First-principles data

Within r2SCAN meta-GGA, orthorhombic CoZr₃Ge₂ (space group Pnma, #62) is found to have a largest spin magnetic moment in an atom-centered sphere of 0.86 Bohr magnetons, a mean spin-splitting energy over the uppermost 1 eV of the occupied bands of 0.023 eV, a mean spin-splitting energy over the first 1 eV of the unoccupied bands of 0.028 eV, a largest transport spin polarization of 8 % and a total energy of the lowest non-AM ordering minus that of the lowest AM ordering of 0.4 meV per magnetic atom. orthorhombic MoUB₄ (space group Cmmm, #65) was studied in r2SCAN meta-GGA, where its largest spin magnetic moment in an atom-centered sphere equals 1.49 Bohr magnetons. Within r2SCAN+U, BaCoP2O7 (space group P21/c) is found to have a largest spin magnetic moment in an atom-centered sphere of 2.60 Bohr magnetons and a total energy of the lowest non-AM ordering minus that of the lowest AM ordering of -0.2 meV per magnetic atom. Within r2SCAN meta-GGA, tetragonal VZrGe (space group P4/nmm, #129) is found to have a largest spin magnetic moment in an atom-centered sphere of 0.94 Bohr magnetons. Pb2PaMoO6 (space group C2/m) was studied in r2SCAN+U, where its largest spin magnetic moment in an atom-centered sphere equals 1.75 Bohr magnetons. Within r2SCAN+U, monoclinic vanadium(III) oxide (V₂O₃) (space group P2₁/c, #14) is found to have a largest spin magnetic moment in an atom-centered sphere of 1.54 Bohr magnetons and a total energy of the lowest non-AM ordering minus that of the lowest AM ordering of -12 meV per magnetic atom. Experimentally, V2O3 (phase not stated) has an ordered moment of 1.2 μB (for V, antiferromagnetic phase). Within r2SCAN meta-GGA, monoclinic PdCoHf₂ (space group C2/m, #12) is found to have a largest spin magnetic moment in an atom-centered sphere of 0.76 Bohr magnetons. Cr3C2 (space group R-3c) was studied in r2SCAN meta-GGA, where its largest spin magnetic moment in an atom-centered sphere equals 1.76 Bohr magnetons and its total energy of the lowest non-AM ordering minus that of the lowest AM ordering equals -71 meV per magnetic atom. RbNaFeBr4 (space group P21) was studied in r2SCAN+U+rVV10, where its largest spin magnetic moment in an atom-centered sphere equals 3.53 Bohr magnetons, its mean spin-splitting energy over the uppermost 1 eV of the occupied bands equals 0.010 eV, its mean spin-splitting energy over the first 1 eV of the unoccupied bands equals 0.004 eV and its total energy of the lowest non-AM ordering minus that of the lowest AM ordering equals -0.2 meV per magnetic atom. tetragonal Al₄Ni₃Mn (space group P4/mmm, #123) was studied in r2SCAN meta-GGA, where its largest spin magnetic moment in an atom-centered sphere equals 3.08 Bohr magnetons. Within r2SCAN meta-GGA, tetragonal Mn₄ZrAs₂ (space group P4₂/mnm, #136) is found to have a largest spin magnetic moment in an atom-centered sphere of 3.04 Bohr magnetons, a mean spin-splitting energy over the uppermost 1 eV of the occupied bands of 0.078 eV, a mean spin-splitting energy over the first 1 eV of the unoccupied bands of 0.075 eV, a largest transport spin polarization of 6 % and a total energy of the lowest non-AM ordering minus that of the lowest AM ordering of 43 meV per magnetic atom. Within r2SCAN+rVV10, trigonal OsTlLiBr₆ (space group P3̄1c, #163) is found to have a largest spin magnetic moment in an atom-centered sphere of 1.20 Bohr magnetons. Within r2SCAN meta-GGA, Sc2FePtC (space group P4/mmm) is found to have a largest spin magnetic moment in an atom-centered sphere of 1.90 Bohr magnetons. Within r2SCAN+U, MnHfO4 (space group P2/c) is found to have a largest spin magnetic moment in an atom-centered sphere of 2.54 Bohr magnetons. Within r2SCAN+U, NiCO3 (space group R-3c) is found to have a largest spin magnetic moment in an atom-centered sphere of 1.72 Bohr magnetons, a mean spin-splitting energy over the uppermost 1 eV of the occupied bands of 0.050 eV, a mean spin-splitting energy over the first 1 eV of the unoccupied bands of 0.014 eV and a total energy of the lowest non-AM ordering minus that of the lowest AM ordering of 1.8 meV per magnetic atom. Measurements on it find an ordered moment of 1.9 μB (for Ni, at 4.5 K, by neutron diffraction, on a powder). Within r2SCAN+U, monoclinic MoVLiO₄Cl (space group P2₁/m, #11) is found to have a largest spin magnetic moment in an atom-centered sphere of 2.05 Bohr magnetons. Within r2SCAN meta-GGA, orthorhombic RhNiVNb (space group Pmmm, #47) is found to have a largest spin magnetic moment in an atom-centered sphere of 1.05 Bohr magnetons. Within r2SCAN meta-GGA, tetragonal RuFeHfSc (space group P4mm, #99) is found to have a largest spin magnetic moment in an atom-centered sphere of 2.15 Bohr magnetons. Within r2SCAN+rVV10, orthorhombic MnYCsSe₃ (space group Cmcm, #63) is found to have a largest spin magnetic moment in an atom-centered sphere of 4.13 Bohr magnetons. orthorhombic Pt₆MnSc₅ (space group Immm, #71) was studied in r2SCAN meta-GGA, where its largest spin magnetic moment in an atom-centered sphere equals 4.30 Bohr magnetons. tetragonal RhCoHfMg (space group P4mm, #99) was studied in r2SCAN meta-GGA, where its largest spin magnetic moment in an atom-centered sphere equals 1.08 Bohr magnetons. orthorhombic VAlTlF₆ (space group Imma, #74) was studied in r2SCAN+U, where its largest spin magnetic moment in an atom-centered sphere equals 2.26 Bohr magnetons, its mean spin-splitting energy over the uppermost 1 eV of the occupied bands equals 0.007 eV, its mean spin-splitting energy over the first 1 eV of the unoccupied bands equals 0.006 eV and its total energy of the lowest non-AM ordering minus that of the lowest AM ordering equals 0.0 meV per magnetic atom. orthorhombic Ag₃SrF₆ (space group Cmmm, #65) was studied in r2SCAN meta-GGA, where its largest spin magnetic moment in an atom-centered sphere equals 0.46 Bohr magnetons. Within r2SCAN+rVV10, trigonal LiRbSbCl₆ (space group P312, #149) is found to have a largest spin magnetic moment in an atom-centered sphere of 0.19 Bohr magnetons. Within r2SCAN+U+rVV10, triclinic Sn₂CrF₆ (space group P1̄, #2) is found to have a largest spin magnetic moment in an atom-centered sphere of 3.10 Bohr magnetons. YSc2As (space group Cmcm) was studied in r2SCAN meta-GGA, where its largest spin magnetic moment in an atom-centered sphere equals 0.41 Bohr magnetons and its total energy of the lowest non-AM ordering minus that of the lowest AM ordering equals -11 meV per magnetic atom. trigonal Mn₂NaRb₃Br₈ (space group P3̄m1, #164) was studied in r2SCAN+U+rVV10, where its largest spin magnetic moment in an atom-centered sphere equals 4.37 Bohr magnetons. tetragonal Rh₄FeHf₅ (space group P4/mmm, #123) was studied in r2SCAN meta-GGA, where its largest spin magnetic moment in an atom-centered sphere equals 1.76 Bohr magnetons. trigonal dicobalt nitride (Co₂N) (space group P3̄1m, #162) was studied in r2SCAN meta-GGA, where its largest spin magnetic moment in an atom-centered sphere equals 0.98 Bohr magnetons. monoclinic PuAgCs₂I₆ (space group C2/m, #12) was studied in r2SCAN+U, where its largest spin magnetic moment in an atom-centered sphere equals 4.92 Bohr magnetons. triclinic Sr₂CuH₂Se₄O₁₂ (space group P1̄, #2) was studied in r2SCAN+U, where its largest spin magnetic moment in an atom-centered sphere equals 0.70 Bohr magnetons. Within r2SCAN+U, cubic MnTl₂F₆ (space group Fm3̄m, #225) is found to have a largest spin magnetic moment in an atom-centered sphere of 2.49 Bohr magnetons.